crystal, space group, case, functional, remark, result, experiment
Zr₂Fe₃Rh, "P6₃/mmc, No. 194", -, r2SCAN meta-GGA, -, reflectance at a wavelength of 450 nm 60 %; reflectance at a wavelength of 550 nm 60 %; reflectance at a wavelength of 633 nm 61 %; reflectance at a wavelength of 650 nm 61 %, -
Cu₂Au₁₂Zn₅, "C2/m, No. 12", -, r2SCAN meta-GGA, -, 3d-projected electron count per Cu site in the occupied bands 9.8; occupied Cu 3d band centre relative to EF -2.35 eV; 5d-projected electron count per Au site in the occupied bands 9.8; occupied Au 5d band centre relative to EF -4.73 eV; 3d-projected electron count per Zn site in the occupied bands 10; occupied Zn 3d band centre relative to EF -7.71 eV, -
CsRb₂CdH₅, "I4/mcm, No. 140", "native Cd interstitial, at the chemical potentials of the host's decomposition phases", r2SCAN with HSE06 band edges, further charges may be stable, formation energy with the Fermi level at midgap 2.28 eV, -
Ruddlesden-Popper Sr₃Fe₂O₇, -, -, r2SCAN+U, "may be too low, without LO-TO splitting", highest lattice vibrational frequency 570 cm-1, -
B-type scandium oxide, -, under an applied pressure of 1.5 GPa, rigid-ion Morse (force field), -, V/N 11.5 Å³ per atom, Sc2O3 (Ia-3) at ambient pressure: volume = 11.80 Å³/atom (diffraction)
CaAg₆Sn₂, "P4/mmm, No. 123", -, r2SCAN meta-GGA, -, imaginary part of the interband dielectric function at 3 eV 8.6; imaginary part of the interband dielectric function at 5 eV 4.3, -
CsBaPaO₄, "I4mm, No. 107", -, r2SCAN meta-GGA, -, 5f-projected electron count per Pa site in the occupied bands 1.6; occupied Pa 5f band center relative to the valence band maximum -1.54 eV; 2p-projected electron count per O site in the occupied bands 4.9; occupied O 2p band center relative to the valence band maximum -1.77 eV, -
Al₂Se₅, "I4/m, No. 87", -, SCAN+rVV10, -, V/N 24.4 Å³ per atom, -
LiIn₅O₈, "F4̄3m, No. 216", -, r2SCAN meta-GGA, -, distance to the convex hull 56 meV atom⁻¹; E_coh per atom 4.42 eV atom⁻¹; mass density 6.39 g/cc, -
NbMn₄Ga, "F4̄3m, No. 216", -, r2SCAN meta-GGA, -, ⟨q_Bader⟩(Nb) 0.83 e; ⟨q_Bader⟩(Mn) -0.17 e; ⟨q_Bader⟩(Ga) -0.14 e, -
LiCaYBr₆, "P3̄1c, No. 163", Cr dopant on a Li site, HSE06 hybrid DFT, -, (+2/+1) CTL above the VBM 1.15 eV; (+2/+1) CTL below the CBM 4.07 eV; (+1/0) CTL above the VBM 3.28 eV; (+1/0) CTL below the CBM 1.93 eV, -
CsCdCoH₆, "P312, No. 149", under an applied pressure of 3 GPa, AM05, doubtful, mh* (harmonic average over directions) 7.621 m₀, -
C₁₆H₁₆N₂O₃S, "P1̄, No. 2", -, r2SCAN+rVV10, -, ⟨q_Bader⟩(C) 0.27 e; ⟨q_Bader⟩(H) 0.12 e; ⟨q_Bader⟩(O) -1.18 e; ⟨q_Bader⟩(N) -1.32 e; ⟨q_Bader⟩(S) -0.02 e, -
Cu₂AsO₄, "I4₁/amd, No. 141", -, r2SCAN meta-GGA, -, d(log moment)/d(log volume) 0.15; bulk modulus (K) 34.7 GPa, -
Fr₂RbAlCl₆, "Fm3̄m, No. 225", -, r2SCAN+rVV10 shifted to the HSE06 gap, -, long-wavelength refractive index 1.68; high-frequency dielectric constant 2.83; index of refraction at 589 nm 1.70; Abbe number Vd 51; direct absorption edge (α = 1 μm⁻¹) 6.45 eV; calculated optical absorption onset relative to Eg 0.39 eV, -
Sc₄AsP₃, "Cmmm, No. 65", -, r2SCAN meta-GGA, -, median phonon energy weighted by contribution to the resistivity at 77 K 25 meV, -